Computed values

r2SCAN+rVV10 run on cubic TlPb₃Te₃I [#221] finished: net magnetic moment μ = 0.00 μB per atom
r2SCAN+rVV10 run on trigonal InSeCl [#156] finished: calculated density = 4.79 g/cm3, atomisation energy per atom = 3.22 eV atom⁻¹; vs observed: InSeCl (CdCl2 type, R-3m): density 4.52 g/cm³ (experimental density, not X-ray)
a learned potential, on slabs that it relaxed and DFT didn't run on CoHfF6 [R-3] finished: area-weighted surface energy of the Wulff shape (MLIP-relaxed slabs, no DFT relaxation) = 0.45 J m⁻², area fraction of the dominant facet family in the Wulff shape (MLIP-relaxed slabs, no DFT relaxation) = 99 %, flatness of the Wulff construction from slabs optimized with a machine-learned interatomic potential and not with DFT = 1, elongation of the Wulff polyhedron based on surface slabs relaxed by a machine-learned force field instead of DFT = 1.04, Wulff particle sphericity Ψ (surface slabs relaxed by a machine-learning force field, not DFT) = 0.81
an independent-particle absorption spectrum (r2SCAN+rVV10, shifted to HSE06's gap) run on rhombohedral LuGeSe₃ [#148], gap: HSE06, wavelength: 589, thickness: 500 finished: calculated absorption onset offset E_onset − Eg = 0.10 eV, polarization-dependent absorption edge shift = 0.00 eV, optical absorption coefficient α at 589 nm = 0.00 per μm, photovoltaic efficiency limit for an absorber thickness of 500 nm = 17.9 %
DFT-r2SCAN run on rhombohedral PtAl [#166] (remark: without LO-TO splitting) finished: ω_max(Γ) = 311 1/cm
DFT-PBE run on monoclinic BaIn₂SnS₆ [#12] finished: calculated density = 3.97 g/cm3, energy relative to the most stable decomposition products = 30 meV/atom, atomisation energy per atom = 3.66 eV atom⁻¹
DFT-PBEsol run on rhombohedral perovskite LaAlO₃, +1% isotropic strain within the (0001) plane finished: lattice parameter a = 5.413 Å, cell parameter along the c axis = 13.00 Å, calculated density = 6.461 g/cm3, avg. NN distance rNN = 2.029 Å, distance from aluminum to the closest atom in its first coordination shell = 1.914 Å, maximum distance from Al to its first-shell neighbors = 1.914 Å; vs observed: unstrained LaAlO3 (R-3c): a = 5.386, c = 13.191 Å (diffraction); unstrained LaAlO3 (rhombohedral perovskite, R-3c): density 6.51 g/cm³
r2SCAN+rVV10 run on trigonal Sn₂Ge₅Te₂I₁₀ [#164], gap: HSE06, wavelength: 589, thickness: 500 finished: calculated Kane energy at the minimum direct band gap = 0.07 eV
r2SCAN+rVV10 run on orthorhombic BiNbO₄ [#65] finished: calculated lowest direct bandgap = 1.667 eV; vs observed: BiNbO4 (P-1): optical gap 3.36 eV (at an unstated temperature, by diffuse reflectance, on a polycrystal)
PW91 run on cubic TaWTi₂ [#216] (remark: doubtful) finished: net magnetic moment μ = 0.34 μB per atom
PBE+D3(BJ) run on ordered In₀.₅Ga₀.₅Se, 2D sheet, 2L, θ = 180°, Se atop Se finished: adhesion energy between the two layers = 0.194 J m⁻²
r2SCAN+rVV10 run on monoclinic ordered K₀.₂Li₀.₈Br [#9] finished: formation enthalpy = -1.73 eV atom⁻¹
PET-OMat-S (machine-learned potential) run on rhombohedral Nb₂Mo₃ [#166] finished: V/N = 16.7 Å3/atom
DFT-HSE06 run on triclinic NaAgAs₂S₄ [#1] finished: calculated band-gap energy = 2.40 eV
r2SCAN+rVV10 run on B-beta CsSnI₃ finished: calculated band-gap energy = 0.47 eV
r2SCAN+rVV10 run on trigonal Li₅Zn₂Si₂ [#164] finished: net magnetic moment μ = 0.00 μB per atom